With linear response in PBEsol, we obtain for W2B [Cmcm] an electron-phonon coupling constant λ of 0.52.

With DFT (PBEsol), we obtain for LuScAs2 [R-3m] an electrical resistivity at 300 K of 15.2 μΩ cm.

With DFT (r2SCAN), we obtain for LaTcAsO [P4/nmm] an average volume per atom of 18.5 Å^3/atom.

Calculations on triclinic CuPtF<sub>6</sub> [P-1] with DFT (PBE) yield a largest atomic magnetic moment of 0.65 μ_B, a magnetization of 0.11 T and an energetic preference for ferromagnetism over the lowest-lying alternative ordering of 2 meV per magnetic atom.

Calculations on orthorhombic barium zinc oxysulfide [Cmcm] with DFT (r2SCAN) yield a theoretical density of 5.33 g/cm^3, an energy above the convex hull of competing phases of -22 meV/atom and a cohesive energy of 4.38 eV atom⁻¹.

Calculations on rock salt lead(II) telluride (under biaxial strain of +1% in the (001) plane) with GW (G₀W₀@PBE) yield a computed energy gap of 1.09 eV. Measurements on unstrained PbTe (Fm-3m) find a band gap of 0.31 eV (direct).

Calculations on CuNi2O3 [Cmcm] with r2SCAN+U yield a ΔE<sub>f</sub> of -1.07 eV atom⁻¹.

With hybrid DFT (HSE06), we obtain for tetragonal lithium zinc thiophosphate [I-4] a computed energy gap of 3.80 eV. Measurements on it find a band gap of 3.38 eV (powder, optical gap).

With DFT (LDA), we obtain for a sheet of BAs [P-6m2] (2 layers) a cleavage energy of 0.16 J/m².

With DFT (r2SCAN), we obtain for orthorhombic LaNiMn<sub>2</sub>O<sub>6</sub> [Immm] a theoretical density of 6.31 g/cm^3, an energy above the convex hull of competing phases of 113 meV/atom, a cohesive energy of 5.48 eV atom⁻¹ and a Fermi-level density of states of 0.11 per eV per atom.

With DFT (r2SCAN), we obtain for hexagonal Hf<sub>2</sub>AlB<sub>2</sub> [P-6m2] an average volume per atom of 13.9 Å^3/atom.

Calculations on monoclinic Na<sub>2</sub>NiRhO<sub>6</sub> [C2/c] with r2SCAN+U yield a largest atomic magnetic moment of 0.99 μ_B, a magnetization of 0.00 T and an energetic preference for ferromagnetism over the lowest-lying alternative ordering of -30.5 meV per magnetic atom.